First-principles data

| formula | symmetry | system | functional | remark | mean atomic volume [Å³ per atom] | measured |
|---|---|---|---|---|---|---|
| orthorhombic Ba$_2$Ag$_2$Al | Immm | - | PET-OMAD-S (machine-learned potential) | - | 29.2 | - |
| LiGe3SbTe5 | Cm | - | r²SCAN | - | 28.2 | - |
| Y3As2S | P-3m1 | - | r²SCAN | - | 23.5 | - |
| triclinic In$_2$AlGaB$_2$N$_6$ | P1 | at a pressure of 1.5 GPa | MACE-MPA-0 (machine-learned potential) | - | 11.2 | - |
| VGaAl | I4/mmm | - | r²SCAN | - | 15.2 | - |
| LaRhGe | I41md | - | PBEsol | - | 22.0 | - |
| GeBi2Te4 | I-4m2 | - | PET-OMAD-S (machine-learned potential) | - | 32.3 | GeBi2Te4 (R-3m): volume 29.61 Å³/atom (diffraction) |
| tetragonal PbLuMn$_2$Te$_8$ | P4mm | - | r2SCAN+rVV10 | - | 31.2 | - |
| rhombohedral Gd$_2$B | R$\bar{3}$m | - | HSE03 | - | 25.8 | - |
| open-framework silicon (Si24) | - | -0.5% isotropic strain within the (010) plane | PBEsol | - | 21.4 | unstrained Si (Fd-3m): volume 20.02 Å³/atom (diffraction) |
| Hg5TeSe4 | I-4 | - | r²SCAN | - | 30.6 | - |
| orthorhombic TaVCoPt | Pmmm | - | r²SCAN | - | 14.2 | - |
| tetragonal Mg$_6$AlIn | P4/mmm | - | r²SCAN | - | 21.4 | - |
| tetragonal Zr$_4$PtCu | I422 | - | r²SCAN | - | 19.6 | - |
| trigonal BaIrSnO$_6$ | P312 | - | r²SCAN | not the ground state | 15.8 | - |
| rhombohedral Zr$_2$GaB | R$\bar{3}$m | - | r2SCAN+SOC | - | 17.7 | - |